DFT results

formula	space group	case	functional	result	experimental value
cubic boron arsenide	F-43m, no. 216	at p = 3 GPa	PET-OMat-S (machine-learned potential)	V/N 13.7 A^3/atom	BAs (F-43m) at ambient pressure: volume 13.63 Å³/atom (diffraction)
monoclinic Na2MnPdF6	P21/c, no. 14	-	r2SCAN+U	density ρ 4.16 g/cc; formation energy ΔEcp relative to the most competing phases 48 meV per atom	-